{"compound": "La3Ni2Pt7", "space_group": "R-3m", "method": "r²SCAN+SOC", "spin contribution to the magnetization [T]": 0.07}
{"compound": "chalcopyrite CuBSe2", "space_group": "I-42d", "system": "Cu-site Pd, dopant: Pd, 10%", "method": "DFT (r2SCAN)", "length of lattice vector a [Å]": 5.325, "unit cell dimension c [Å]": 9.601, "mean dopant–neighbour distance over the 4 closest atoms [Å]": 2.461, "lattice volume change on a per-atom basis [%]": 0.700}
{"compound": "YCoZn", "space_group": "Amm2", "method": "DFT (r2SCAN)", "plasma frequency [eV]": 2.45, "v_F,rms [×10⁵ m/s]": 2.49, "ρλ [×10⁻¹⁶ Ω m²]": 22.9, "plasma frequency along the direction where it is lowest [eV]": 2.13, "highest plasma frequency ω_p in any direction [eV]": 2.85, "ρλ along the most favorable axis [×10⁻¹⁶ Ω m²]": 17.7}
{"compound": "Cu3TaTe2Se2", "space_group": "Cmm2", "method": "r²SCAN+rVV10", "modulus of rigidity [GPa]": 25.7, "Young's modulus of elasticity [GPa]": 63.5, "Poisson coefficient": 0.24, "density [g/cm3]": 6.81, "bulk modulus (K) [GPa]": 39.9, "Ranganathan–Ostoja-Starzewski anisotropy index": 0.09}
{"compound": "LuAuSTe", "space_group": "R-3m", "method": "rVV10", "lowest Γ-point phonon frequency excluding acoustic modes (imaginary reported as negative) [cm⁻¹]": 18.83}
{"compound": "La2NSe", "space_group": "R-3m", "method": "DFT (r2SCAN)", "La 5d PDOS at E_F (states/eV/La atom)": 0.71, "La 4f PDOS at E_F (states/eV/La atom)": 0.10, "N 2p PDOS at E_F (states/eV/N atom)": 0.056, "Se 4p PDOS at E_F (states/eV/Se atom)": 0.075}
{"compound": "MoMn4SiC", "space_group": "Cmc21", "method": "DFT (r2SCAN)", "site-projected magnetic moment of Mo [μ_B]": -0.42}
{"compound": "TlHPO3", "space_group": "P21/c", "system": "p-type carriers", "method": "HSE06+SOC", "absolute Seebeck coefficient S(T = 300 K) at doping level N = 1e+18 cm⁻³ [μV K⁻¹]": 622, "absolute Seebeck coefficient S(T = 300 K) at doping level N = 1e+19 cm⁻³ [μV K⁻¹]": 424, "absolute Seebeck coefficient S(T = 300 K) at doping level N = 1e+20 cm⁻³ [μV K⁻¹]": 230, "absolute Seebeck coefficient S(T = 300 K) at doping level N = 1e+21 cm⁻³ [μV K⁻¹]": 70}
{"compound": "delafossite RhPdO2", "system": "[11-20] axis strained uniaxially by -3%", "method": "hybrid DFT (HSE06)", "DOS within ~0.2 eV of E_F [states/eV per atom]": 0.089, "strain energy [meV atom⁻¹]": 6.985, "uniaxial stress σ (positive in tension) [GPa]": -6.266}
{"compound": "Ni5GeP2", "space_group": "Immm", "method": "DFT (r2SCAN)", "mean Bader effective charge Q_B of Ni [e]": 0.09, "mean Bader effective charge Q_B of Ge [e]": 0.09, "mean Bader effective charge Q_B of P [e]": -0.28}
{"compound": "monoclinic ZrO2", "space_group": "P21/c", "method": "GW (G₀W₀@HSE06)", "calculated energy gap [eV]": 5.65, "measured": "band gap = 5.5 eV"}
{"compound": "Tl9SmTe6", "space_group": "I4/m", "method": "r²SCAN+rVV10", "remark": "4f levels left out", "band gap pressure coefficient [meV/GPa]": -104, "calculated ∂E_g/∂(ln V) [eV]": 3.18, "calculated a_V (lowest direct gap) [eV]": 2.33, "bulk modulus (K) [GPa]": 30.6}
{"compound": "Ga2S3", "space_group": "I41md", "method": "r²SCAN+rVV10 and r²SCAN", "maximum squared thickness-shear coupling factor [%]": 0.6, "maximum effective transverse piezoelectric coefficient e_31,f [C m⁻²]": 0.15, "maximum harvesting FOM (e_31,f)²/(ε_0ε_r) [GPa]": 0.36}
{"compound": "La2ZnNiS5", "space_group": "Cmc21", "method": "r²SCAN+rVV10", "density [g/cm3]": 5.06, "signed distance to the hull of all other phases (positive above) [meV atom⁻¹]": 50, "cohesion energy [eV per atom]": 5.07}
{"compound": "CePtSn", "space_group": "P-62m", "method": "DFT (r2SCAN)", "magnitude of the Ce spin magnetic moment with spin-orbit coupling [μ_B]": 0.99, "net spin magnetisation including spin-orbit coupling [μB per formula unit]": 1.10}
{"compound": "CaH4As2O8", "space_group": "P-1", "method": "r²SCAN shifted to the HSE06 gap", "index of refraction at 38° to the b-axis for a wavelength of 589 nm": 1.64, "n (λ = 589 nm, E at 22° to a)": 1.68, "refractive index (589 nm, 52° from c)": 1.69}